First-principles data

LiY2Ti2O5S2 (space group Immm) by r2SCAN → shear modulus G 73 GPa, Young modulus 185 GPa
SnGeSi4 (space group Imm2) by r2SCAN → vL (polycrystal) 6.478 km/s, shear sound speed (polycrystalline) 3.899 km/s, elastic-constant Debye temperature TD 453.3 K
In5GaBr6 (space group C2/m) by r2SCAN+rVV10 → shortest Ga–Br bond length 3.00 angstrom, shortest In–Br bond length 3.07 angstrom
amorphous Fe58B21Co21 by r2SCAN (remark: a learned potential made the glass) → mass density 7.556 g/cc, mean coordination number 12.075, mean bond length ⟨d⟩ 2.450 angstrom, formation energy 0.005 eV per atom
ordered Mg0.5Zn0.5Sb2 (space group F222), temperature: 600, bands: hse06, carriers: holes, doping: 19 by phonons at Γ and the response to a field (r2SCAN+rVV10) → εs (AMSET input) 22.9, effective polar-optical-phonon (POP) energy 17 meV
Ba3Hf2O7 (space group I4/mmm), Ba vacancy, site 4e at 0 0 0.19, in the growth that favours it most by r2SCAN with HSE06 band edges → formation energy with the Fermi level at midgap 0.58 eV
lead titanate (PbTiO3) (space group Cc) by r2SCAN → energy above hull (E_hull) 85 meV/atom, E_coh per atom 5.66 eV per atom, ρ 6.75 g/cc, E_form (SOC) -2.405 eV per atom [measured: PbTiO3 (P4mm): density 7.94 g/cm³; PbTiO3 (macedonite, P4mm): formation enthalpy -1198.7 kJ/mol (298.15 K)]
YRh2 contact to 6H-SiC(0001) by r2SCAN with HSE06 band edges (remark: this method failed its lab check) → barrier height ΦBn 1.23 eV, barrier height ΦBp 1.68 eV
WCo3 (space group P-6m2), dilute limit of Al doping by r2SCAN (remark: it replaces W; Another defect let the crystal relax to a form that is 4 meV per atom lower, so the crystal may be unstable, though in a metal so small a gain may come from the sampling of k-points; with a chemical potential of 0.0 eV for the replaced atom) → E_sol relative to the pure solute element -1.80 eV
Y2RhGe3 (space group Pmm2) by r2SCAN → occupation n_4p per Ge atom 2.9, Ge 4p-band center vs. EF (occupied states) -3.30 eV
(H3O)CdCl3 (space group Pnma), (001) face, outermost layer H, subsurface O by r2SCAN+rVV10 → computed electronic band gap of the surface 4.14 eV
Sc2RuNi (space group Fm-3m) by r2SCAN → DOS within ~0.2 eV of EF 0.409 states/eV per atom, average vF 4.515 10⁵ m/s, Voigt–Reuss–Hill shear modulus 61.48 GPa, VRH-averaged elastic modulus E 160.4 GPa, elastic stiffness constant C11 218.8 GPa, elastic stiffness constant C12 95.77 GPa
Sc3Ru2Cu (space group Cmmm) by r2SCAN → L* (CIELAB colour) 73, CIELAB a* 1, color parameter b* 4, C* value in CIELAB color space 4
Co2RhPt (space group P4/mmm) by r2SCAN → ΔHf -0.07 eV per atom
Na2CeAcTe4 (space group P2/m) by r2SCAN+rVV10 → mean Na Bader volume 10.5 Å3, mean Ce Bader volume 23.1 Å3, mean Ac Bader volume 27.0 Å3, mean Te Bader volume 52.1 Å3
Si0.7Al0.3N1.23/GaN gate stack by r2SCAN with hybrid band edges (remark: a learned potential made the glass) → ΔEv (barrier for holes from GaN into Si0.7Al0.3N1.23) -0.03 eV
Ga4SnS7 (space group Pc), H_{i} by DD-RSH-CAM → (+/−) charge transition level above the VBM 2.44 eV, (+/−) charge transition level below the CBM 1.34 eV
ZrMoSi (space group Pnma) by LDA → bulk modulus 200 GPa
Hf3GeN2 (space group P63/mmc), neutral Hf vacancy (6-fold site), 48-atom cell by r2SCAN → DOS within ~0.4 eV of EF 0.308 states/eV per atom
Sr2Pd3Cu (space group R-3m) by r2SCAN → occupation n_4d per Pd atom 9.6, Pd 4d-band center vs. EF (occupied states) -2.80 eV, occupation n_3d per Cu atom 9.8, Cu 3d-band center vs. EF (occupied states) -2.60 eV
La3PdAu2 (space group Cmmm) by r2SCAN → occupation n_5d per La atom 2.2, La 5d-band center vs. EF (occupied states) -2.31 eV, occupation n_4f per La atom 0.2, La 4f-band center vs. EF (occupied states) -2.07 eV, occupation n_4d per Pd atom 9.2, Pd 4d-band center vs. EF (occupied states) -3.17 eV
NaTl3Np3S8 (space group R-3m) by r2SCAN+rVV10 → m* of holes parallel to the (001) plane 1.5 m_0, m*h,∥c 1.5 m_0
CsIn2CrCl6 (space group Pmn21) by r2SCAN+U+rVV10 → energy above hull (E_hull) 54 meV/atom, ρ 3.65 g/cc
Hf5Ge4 (space group Pnma), (021) surface by r2SCAN → E_surf 1.85 J/m2
Er2CuGe4O12 (space group P-1) by r2SCAN+U (remark: 4f levels left out) → computed smallest direct gap 2.88 eV
Sr3Co2RhO9 (space group C2) by r2SCAN+U → effective mass of electrons along the crystallographic b axis 0.47 m_0, electron m* (∥ a) 15 m_0
hexagonal Mg(10-11) on SiC(110) (F-43m) by r2SCAN+rVV10 with HSE06 band edges (remark: this method failed a lab check: a barrier's change between two metals on one substrate) → barrier height ΦBn 0.81 eV, barrier height ΦBp 1.41 eV [measured: Mg on SiC (6H): Schottky barrier for electrons 0.3 eV ((0001) face, n-type, Si-face, as-deposited contact)]
InSn5Te6 (space group C2/m) by r2SCAN+rVV10 → electronic density of states at the Fermi level N(EF) 0.32 per eV per atom
BaLa2MgCo (space group P4/mmm) by r2SCAN → occupation n_3d per Co atom 8.0, Co 3d-band center vs. EF (occupied states) -1.71 eV
fluoborite (Mg3(BO3)F3), at a temperature of 300 K by r2SCAN → single-grain lattice thermal conductivity κl (a axis, 100 nm grain) 5.8 W/m·K, lattice thermal conductivity along the b axis within a single 100 nm grain 5.8 W/m·K, lattice thermal conductivity along the c axis within a single 100 nm grain 17 W/m·K
CaGe3 (space group I4/mmm) by r2SCAN → λ 0.98, percentage of the electron-phonon coupling constant λ from the three lowest branches 21 %, superconducting Tc 7.0 K, Tc (anisotropic) 7.1 K, McMillan Tc 7.2 K, Tc^AD 7.6 K [measured: electron–phonon coupling constant 0.72 (by McMillan's formula, McMillan formula), superconducting temperature 6.8 K (on a sample synthesised at high pressure)]
La2Co15Al2 (space group R-3m) by r2SCAN → occupation n_5d per La atom 2.6, La 5d-band center vs. EF (occupied states) -2.68 eV, occupation n_4f per La atom 0.2, La 4f-band center vs. EF (occupied states) -1.75 eV, occupation n_3d per Co atom 7.8, Co 3d-band center vs. EF (occupied states) -2.59 eV